DFT results

crystal & space group & case & observed & functional & remark & volume [Å³/atom] \\
\hline
trigonal Ti2Re2S7Se & P3m1, no. 156 & at 2 GPa & - & rev-vdW-DF2 & - & 17.8 \\
orthorhombic La3Ni & Pnma, no. 62 & - & - & optB88-vdW & - & 29.7 \\
orthorhombic KNiBr3 & Pnma, no. 62 & - & - & r²SCAN+U+rVV10 & - & 26.0 \\
trigonal KIr2O6 & P-31m, no. 162 & - & - & r2SCAN meta-GGA & - & 15.3 \\
monoclinic Ta2MoO8 & Cm, no. 8 & - & - & r2SCAN meta-GGA & - & 13.8 \\
rhombohedral Pd3B & R-3c, no. 167 & - & Pd3B (Pnma): volume 12.49 Å³/atom (diffraction) & r2SCAN meta-GGA & - & 13.2 \\
monoclinic Y3Pd2Hg4 & C2/m, no. 12 & - & - & PET-OMAD-S (machine-learned potential) & - & 21.6 \\
tetragonal AgZnInSe3 & I-42d, no. 122 & - & - & HSE06 hybrid DFT & - & 26.4 \\
rhombohedral Y2CuPaO6 & R-3m, no. 166 & - & - & r2SCAN meta-GGA & - & 14.2 \\
tetragonal ZrTa4Mn5 & P4/mmm, no. 123 & - & - & r2SCAN meta-GGA & - & 14.4 \\
monoclinic Ti7Fe4Co2 & C2/m, no. 12 & at 12 GPa & - & r2SCAN meta-GGA & doubtful: it relaxed to a cell whose proportions differ from the given one's by over 8% & 13.0 \\
B2 barium telluride & - & at 6 GPa & BaTe (Fm-3m) at ambient pressure: volume 42.62 Å³/atom (diffraction) & PET-MAD-S 1.6 (machine-learned potential) & - & 33.2 \\
Cr2Hf2C3 & R3m & - & - & DFT (PBEsol) & - & 11.2 \\
monoclinic ScWB2 & P2/c, no. 13 & - & - & r2SCAN meta-GGA & - & 11.2 \\
pyrochlore Y2Ti2O7 & Fd-3m & - & volume 11.70 Å³/atom (293 K, diffraction) & optB86b-vdW & - & 11.7 \\
monoclinic Ca2PuO5 & C2/c, no. 15 & - & - & r2SCAN meta-GGA & - & 15.0 \\
ScGe0.5Si0.5 & Cmcm, no. 63 & random mixed crystal & - & r2SCAN meta-GGA & - & 18.6 \\
liebenbergite (nickel orthosilicate) & - & - & volume 10.10 Å³/atom (298 K, diffraction) & r²SCAN+U+rVV10 & - & 10.1 \\
orthorhombic Y5C3P & Pbam, no. 55 & - & - & r2SCAN meta-GGA & - & 19.4 \\
orthorhombic Zr2RuSi2 & Immm, no. 71 & - & - & BEEF-vdW & - & 16.9 \\
SnSe & Fmm2 & at 2 GPa & SnSe (Fm-3m) at ambient pressure: volume 27.27 Å³/atom (diffraction) & DFT-LDA & - & 25.3 \\
orthorhombic CdBe4S2Se3 & Imm2, no. 44 & - & - & DFT (PBEsol) & - & 17.6 \\
fluorite-type barium fluoride & - & - & volume 19.86 Å³/atom (diffraction) & r²SCAN-L & - & 19.6 \\
Sr2Pt4Sn3As & P-4m2 & - & - & r2SCAN meta-GGA & - & 22.6 \\
triclinic La4MgMo2O12 & P-1, no. 2 & - & - & HSE06 hybrid DFT & - & 12.5 \\
trigonal CdSnTeO6 & P312, no. 149 & - & - & MACE-MPA-0 (machine-learned potential) & - & 13.5 \\
monoclinic GaSnIrS2 & Cm, no. 8 & - & - & r2SCAN meta-GGA & - & 19.9 \\
orthorhombic LaY5Mg6 & Cmmm, no. 65 & - & - & r2SCAN meta-GGA & - & 28.3 \\
monoclinic ZnCoO3 & C2/c, no. 15 & - & - & r²SCAN+U & - & 10.0 \\
trigonal NbWMoS6 & P3m1, no. 156 & -1.5% uniaxial strain along [11-20] & - & GFN1-xTB (tight binding) & doubtful: it relaxed to a cell whose proportions differ from the given one's by over 8% & 16.6 \\
orthorhombic Bi2HgNpO8 & Cmmm, no. 65 & - & - & r2SCAN meta-GGA & - & 15.3 \\
hexagonal magnesium polonide (MgPo) & P63mc, no. 186 & - & - & r²SCAN+rVV10 & - & 36.4 \\